## SrCo2Sn2 (I4/mmm)
HSE06 results
elastic constant C33: 112.8 GPa
elastic constant C44: 45.18 GPa
Poisson's ratio (Hill average): 0.242
longitudinal speed of sound in a polycrystal: 4.448 km/s
transverse speed of sound in a polycrystal: 2.594 km/s
elastic Debye temperature: 311.7 K

## Ba8Pt3S (R-3m, #166)
GGA-PBEsol results
elastic constant C33: 19.05 GPa
elastic constant C44: 3.45 GPa
Poisson's ratio (Hill average): 0.319

## TiNiSi2 (P4/nmm, #129)
GGA-PBEsol results
elastic constant C33: 218.9 GPa
elastic constant C44: 123.7 GPa
Poisson's ratio (Hill average): 0.226
longitudinal speed of sound in a polycrystal: 7.373 km/s
transverse speed of sound in a polycrystal: 4.388 km/s
elastic Debye temperature: 615.0 K

## BaTiN2 (P4/nmm, #129)
r²SCAN results
elastic constant C33: 137.0 GPa
elastic constant C44: 36.05 GPa
Poisson's ratio (Hill average): 0.307
longitudinal speed of sound in a polycrystal: 5.670 km/s
transverse speed of sound in a polycrystal: 2.990 km/s
elastic Debye temperature: 395.1 K

## rutile GeO2 (P42/mnm)
SCAN results
elastic constant C33: 577 GPa
elastic constant C44: 158 GPa
elastic constant C66: 258 GPa
measured: C33 599.4 GPa (rutile structure, 298 K), C44 161.5 GPa (rutile structure, 298 K), C66 258.4 GPa (single crystal, ultrasonics)

## thiospinel ZnCr2S4
r2SCAN+rVV10 results
elastic constant C33: 147 GPa
elastic constant C44: 56.1 GPa
elastic constant C66: 56.1 GPa

## HfTaAl (P63/mmc)
r²SCAN results
elastic constant C33: 337.0 GPa
elastic constant C44: 66.56 GPa
Poisson's ratio (Hill average): 0.273
longitudinal speed of sound in a polycrystal: 4.710 km/s
transverse speed of sound in a polycrystal: 2.632 km/s
elastic Debye temperature: 331.8 K

## LaRu2Ga3 (P6/mmm)
GGA-PBEsol results
elastic constant C33: 255.3 GPa
elastic constant C44: 62.91 GPa
Drude plasma energy (mean over directions): 3.864 eV
Drude plasma energy (in the basal plane): 3.064 eV
Drude plasma energy (along c): 5.101 eV
resistivity times mean free path, ρλ (mean over directions): 13.57 10⁻¹⁶ Ω m²